{"formula": "Hg₂Mg₂Se₃Te", "sg": "P3m1", "case": "biaxial ε_∥ = +2%, (0001) plane", "xc": "SevenNet-l3i5+D3(BJ) (machine-learned potential)", "minimum optical phonon frequency ω_min at the Γ point (imaginary modes negative) [cm⁻¹]": 18.78}
{"formula": "NPtScTi₂", "sg": "I4/mcm", "xc": "DFT-r2SCAN", "EFG V_zz (Sc) [×10²¹ V/m²]": -4.54, "EFG asymmetry parameter η at the Sc site": 0.00, "magnitude of the Sc quadrupole coupling constant [MHz]": 24.2, "highest NQR transition frequency for Sc [MHz]": 5.18, "EFG V_zz (Ti) [×10²¹ V/m²]": -5.66, "EFG asymmetry parameter η at the Ti site": 0.92}
{"formula": "ScCl₃(0001) on WSe₂(0001)", "xc": "r²SCAN+rVV10", "separation work [J/m²]": 0.212, "shortest nearest-neighbour distance across the interface [Å]": 3.58, "interfacial dipole energy [eV]": -0.0288}
{"formula": "NdSe₂Tl", "sg": "R3̄m", "case": "negative charge carriers (e⁻)", "xc": "r²SCAN with spin–orbit coupling", "peak relaxation-time-normalized power factor at 300 K [×10¹⁰ W/(m K² s)]": 24, "peak relaxation-time-normalized power factor at 600 K [×10¹⁰ W/(m K² s)]": 52, "peak relaxation-time-normalized power factor at 900 K [×10¹⁰ W/(m K² s)]": 76}
{"formula": "SmRu2Ge2", "sg": "I4/mmm", "xc": "DFT-r2SCAN", "worst-axis resistivity scaling figure of merit ρ_0 × λ [×10⁻¹⁶ Ω m²]": 19.9}
{"formula": "a-Sb₁₉Sn₁₁Te₆₄S₆", "xc": "r²SCAN with HSE06's shift", "remark": "a learned potential made the glass; this method failed a lab check: Tauc gap, between like materials", "calculated band gap energy by the Tauc method [eV]": 0.241}
{"formula": "Al0.0625Ga0.9375As0.5Sb0.5/In0.25Al0.75As on InP(001)", "xc": "HSE06 with spin–orbit coupling", "ΔE_c (In₀.₂₅Al₀.₇₅As relative to Al₀.₀₆₂₅Ga₀.₉₃₇₅As₀.₅Sb₀.₅) [eV]": 0.229, "ΔE_v (Al₀.₀₆₂₅Ga₀.₉₃₇₅As₀.₅Sb₀.₅ relative to In₀.₂₅Al₀.₇₅As) [eV]": 0.700, "calculated E_g(Al₀.₀₆₂₅Ga₀.₉₃₇₅As₀.₅Sb₀.₅) [eV]": 0.824, "calculated E_g(In₀.₂₅Al₀.₇₅As) [eV]": 1.75}
{"formula": "F₆Fr₂NaSc", "sg": "Fm3̄m", "xc": "DFT-r2SCAN", "shear modulus [GPa]": 17.6, "E-modulus [GPa]": 45.9, "Poisson's ratio": 0.30, "D_calc [g/cc]": 5.80, "K [GPa]": 39.0, "universal elastic anisotropy (A_U)": 0.87}
{"formula": "V2WO8", "sg": "Cm", "case": "(010) surface, ending in V2WO8 over V2WO8", "xc": "DFT-r2SCAN", "specific surface energy [J/m²]": 0.80}
{"formula": "NTaTi₃", "sg": "Pm3̄m", "case": "neutral V_Ta center, 40 atoms per supercell, pure elements as reference", "xc": "DFT-r2SCAN", "E_form [eV]": 2.06}
{"formula": "hcp Ni", "sg": "P63/mmc", "xc": "r²SCAN-L", "cell volume per atom [Å^3/atom]": 10.7, "measured": "Ni (Fm-3m): volume = 10.94 Å³/atom (diffraction)"}
{"formula": "K₃LaNd₂O₆", "sg": "C2/m", "xc": "DFT-r2SCAN", "remark": "4f levels left out", "ΔE_hull [meV per atom]": 1, "D_calc [g/cc]": 4.92}